DFT results

According to r2SCAN, iron monoboride (No. 63) (+2.4% biaxial strain parallel to (001), zero out-of-plane strain) has an electronic density of states near the Fermi level (within about 0.2 eV) of 0.481 states/eV per atom, an average Fermi velocity of 3.625 10⁵ m/s, a spin polarization near the Fermi level of -48.40 %, a largest local magnetic moment (spin contribution) of 2.167 Bohr magnetons, an elastic strain energy of 16.81 meV atom⁻¹ and a mean in-plane stress (negative in compression) of 12.79 GPa. Experiment gives unstrained FeB (Pnma) an ordered moment of 1.1 μB (for Fe, 4 K, magnetisation).
According to r2SCAN, CaYRhPt (No. 216) has an electron occupation of the 4d subshell per yttrium atom of 2.1, an yttrium 4d band centre (filled states only, Fermi level at zero) of -2.61 eV, an electron occupation of the 4d subshell per rhodium atom of 8.7, a rhodium 4d band centre (filled states only, Fermi level at zero) of -1.87 eV, an electron occupation of the 5d subshell per platinum atom of 9.2 and a platinum 5d band centre (filled states only, Fermi level at zero) of -3.34 eV.
According to PBEsol on HSE06 bands with spin–orbit coupling, half-Heusler ZrIrSb ((001)-plane biaxial strain: -3.6%) has an isotropically averaged hole mobility (T = 300 K) of 375.7 cm²/(V s), a mean mobility of holes parallel to the strained plane at 300 K of 385.8 cm²/(V s) and an out-of-plane hole mobility at 300 K (normal to the strain plane) of 355.7 cm²/(V s).
According to PET-OMat-S (machine-learned potential), Hf2ZrCrN4 (Pmmm) (remark: without LO-TO splitting) has a maximum zone-center phonon frequency (no LO-TO splitting) of 568 1/cm.
At the r2SCAN level, Sc₂CoP (No. 11) shows an ε1 at 633 nm of -0.34 and an imaginary relative permittivity (2nk) at 633 nm of 24.
At the r2SCAN level, SrGaO(BO₃) (No. 55) shows an energy separation between the two highest valence bands of 0.00 eV.
At the r²SCAN+rVV10 level, TlBe₂NpCl₈ (No. 148) shows a size of the spin moment per neptunium atom with spin-orbit interaction included of 3.57 Bohr magnetons and a net spin moment with SOC of 3.88 μB per formula unit.
At the HSE06 with spin–orbit coupling level, HgZnS₂ (No. 8) shows an undoped Seebeck coefficient at 900 K of -571 μV K⁻¹.
According to r2SCAN, the Va_O⁰ defect in CaCu₆O₈ (No. 225) has an E_vac (most electronegative element) of 2.10 eV and a change in net spin moment caused by a single vacancy of -3.39 Bohr magnetons.
At the HSE06 level, monoclinic tungstic oxide (No. 14) (under uniaxial strain of -3% in the [100] direction, other dimensions fixed) (remark: doubtful) shows an elastic strain energy of 3.311 meV atom⁻¹ and a stress along the uniaxial loading direction (positive for tension) of -1.991 GPa.
According to r²SCAN+rVV10, NiIrSe₄ (No. 10) has an imaginary part of the interband dielectric function at 3 eV of 9.5 and an imaginary part of the interband dielectric function at 5 eV of 5.4.
At the r²SCAN with spin–orbit coupling level, KNb₃O₆(TeO₃)₂ (No. 57) shows a SOC-induced valence-band spin splitting of 0.00 meV, a valence-band spin-splitting strength αv of 0.00 eV Å, a spin splitting of the conduction band of 0.00 meV and a spin-splitting strength α in the conduction band of 0.00 eV Å.
At the mTASK level, La₂Al₂SeS₃ (No. 6) shows a computed electronic band gap of 1.58 eV.
According to r²SCAN+rVV10, P4/mmm NbIr(100) on P4132 Nb3Al2C(100) has a separation work of 4.93 J/m2, a minimum interfacial distance of 2.01 Å and a Φ(NbIr) − Φ(Nb₃Al₂C) of 0.55 eV.
According to HSE06 with spin–orbit coupling, mobile electrons in MgCdSn₂P₄ (No. 82) has a thermoelectric power (TEP) at 600 K with doping of 1e+18 per cubic centimetre of -329 μV K⁻¹, a thermoelectric power (TEP) at 600 K with doping of 1e+19 per cubic centimetre of -152 μV K⁻¹ and a thermoelectric power (TEP) at 600 K with doping of 1e+20 per cubic centimetre of -78 μV K⁻¹.
At the SCAN+rVV10 level, Sc2SeTe (R-3m) shows an electronic density of states near the Fermi level (within about 0.2 eV) of 0.551 states/eV per atom and an average Fermi velocity of 3.330 10⁵ m/s.
At the r2SCAN level, LaRh₂As₂ (No. 12) shows an imaginary part of the interband dielectric function at 3 eV of 11 and an imaginary part of the interband dielectric function at 5 eV of 9.0.
At the HSE06 with spin–orbit coupling level, mobile electrons in Ga₇AlP₈ (No. 216) shows a (S²σ/τ)_max at T = 300 K of 14 ×10¹⁰ W/(m K² s), a (S²σ/τ)_max at T = 600 K of 46 ×10¹⁰ W/(m K² s) and a (S²σ/τ)_max at T = 900 K of 100 ×10¹⁰ W/(m K² s).
According to r²SCAN, from the optical spectrum, TiMo₇ (No. 123) has an intraband plasma frequency of 6.71 eV.
At the PET-MAD-S 1.6 (machine-learned potential) level, LaTiCu₂Ga (No. 119) shows a lowest optical-branch frequency at the BZ center (negative for an imaginary mode) of 96.86 1/cm.
At the HSE06 level, Sr₃Lu₂O₆ (No. 139) shows a computed electronic band gap of 4.23 eV.
According to r²SCAN+rVV10, C₁₄H₁₆Cl₂PtS₂ (No. 2) has a me* at 22° from the (100) plane normal of 1.9 m_e, an effective electron mass at 10° to the [011̄] direction of 2.8 m_e and an effective electron mass at 8° to the [111] direction of 17 m_e.
At the HSE06 level, the Ca_Al-Sc_Al associate in wurtzite aluminum nitride shows a total magnetisation (charge state +1) of 2 Bohr magnetons, a total magnetisation (charge state 0) of 1 Bohr magnetons and a total magnetisation (charge state -1) of 0 Bohr magnetons.
According to r2SCAN, V₆CoIr (No. 200) has a single-crystal elastic constant C11 of 449 GPa, a single-crystal elastic constant C12 of 125 GPa and a single-crystal elastic constant C44 of 102 GPa.